Computed values

Cr2NiSe2S2 in C2/m
functional: r²SCAN+rVV10, averaged at 300 K
direction-averaged hole mass: 0.68 m_0

Cu3Au-type Ir3Hf
functional: PET-OMAD-S (machine-learned potential)
bulk modulus B: 273 GPa
experimental value: bulk modulus 279 GPa (powder, high-pressure X-ray diffraction)

NbIrSn in F-43m
functional: r²SCAN
calculated smallest direct gap: 1.36 eV

Nb2Ti in P-3m1
functional: r²SCAN
remark: the magnetic order is undecided
net spin moment: 0.00 μB per atom

Pb2Hg2SrNa in P-6m2
functional: GGA-PBE
net spin moment: 0.00 μB per atom

DyOCl in R-3m
functional: r²SCAN+rVV10
ΔE_f: -3.54 eV atom⁻¹
experimental value: DyOCl (P4/nmm): formation enthalpy -978 kJ/mol (298 K)

HgGa2Se4 in I-42m
functional: DD-r²SCANH with spin-orbit coupling
calculated band gap: 1.73 eV
experimental value: HgGa2Se4 (defect chalcopyrite, I-4): band gap 1.95 eV (298 K)

TiHg2LiF6 in C2
functional: r²SCAN+U
D_calc: 5.80 g/cm^3
formation energy with respect to competing phases: 12 meV atom⁻¹
DOS at E_F: 0.04 per eV per atom